Calculated properties

| Compound | Symmetry | System | Method | Remark | Result | observed |
|---|---|---|---|---|---|---|
| cubic InAs(110) covered by hexagonal MoS2(0001), lattice match 2 | - | - | r2SCAN+rVV10 | - | work of separation 0.248 J/m²; shortest distance across 3.16 Å; interface dipole 0.126 eV | - |
| Dy3Ru2Ge3 | Cmcm | - | r2SCAN | - | reflectance (450 nm) 43 %; reflectance (550 nm) 43 %; reflectance (633 nm) 45 %; reflectance (650 nm) 45 % | - |
| MoZnSn4 | I4/mcm | - | r2SCAN | - | states at the Fermi level 0.61 per eV per atom | - |
| TaV4Fe5 | P4/mmm | - | r2SCAN | - | sizes of spin moments (with spin-orbit coupling, Ta) 0.19 μB; sizes of spin moments (with spin-orbit coupling, V) 1.28 μB; net spin moment (with spin-orbit coupling) 4.64 μB per formula unit | - |
| Sr3In3Sn8 | Immm | 119Sn Mössbauer spectroscopy | r2SCAN | - | mean isomer shift against CaSnO3 or SnO2 2.54 mm/s | - |
| chalcopyrite CuBS2(101) covered by tetragonal LiOH(001) | - | - | r2SCAN+rVV10 | - | work of separation 0.414 J/m²; shortest distance across 2.03 Å; interface dipole -1.67 eV | - |
| Sc2Ni3P4 | P-4m2 | - | r2SCAN | - | mean interband ε2 from 800 to 2500 nm 29 | - |
| SrPtAs | P6_3/mmc | - | HSE06 | - | theoretical band gap 0.00 eV | band gap = 0 eV (a metal, no gap) |
| Si | - | Sn-Cu pair (Sn_Si–Cu_i) | HSE06 | - | net spin moment (charge +1) 0 μB; net spin moment (charge 0) 1 μB | - |
| Al2AsP | P-4m2 | P vacancy defect | HSE06 | further charges may be stable | transition level above valence band (+3/+1) 0.42 eV; transition level below conduction band (+3/+1) 1.50 eV; transition level above valence band (+1/-1) 1.54 eV; transition level below conduction band (+1/-1) 0.38 eV | - |
| PrCrTeO6 | P-31c | Pr migration by the vacancy mechanism, charge: 3, path: the easiest that leads in all three directions | r2SCAN+U on a learned potential's paths | - | migration barrier in all three directions 5.16 eV | - |
| Ca2HfZrO6 | P21/c | electrons | r2SCAN + spin-orbit coupling | - | Seebeck coefficient at 600 K (doping 1e+18 per cm³) -643 μV/K; Seebeck coefficient at 600 K (doping 1e+19 per cm³) -447 μV/K; Seebeck coefficient at 600 K (doping 1e+20 per cm³) -265 μV/K; Seebeck coefficient at 600 K (doping 1e+21 per cm³) -133 μV/K | - |
| B2 MnNi | Pm-3m | (111) surface | r2SCAN | - | surface energy 2.27 J/m² | - |
| AgAu4Sn | C2/m | - | r2SCAN | - | resistivity times mean free path along worst axis 15.3 ×10⁻¹⁶ Ω m² | - |
| VGa | Cmcm | - | HSE06 | - | lowest optical phonon at the zone centre (negative if imaginary) -94.17 cm⁻¹ | - |
| Rb2Sn2O3 | R-3m | - | AMSET without the carriers' screening of phonons (r2SCAN's bands fitted to HSE06's, with spin-orbit coupling) | - | share of polar phonons in the pure crystal's scattering of electrons at 900 K 98 %; ratio of the best axis's peak power factor with electrons at 900 K by AMSET to the worst axis's at that doping 1.2; peak power factor with electrons at 900 K by AMSET along the best axis 6.6 μW/(cm K²); conductivity with 10¹⁹ electrons per cm³ at 900 K by AMSET 14 S/cm; mobility with 10¹⁹ electrons per cm³ at 900 K by AMSET 9 cm²/(V s) | - |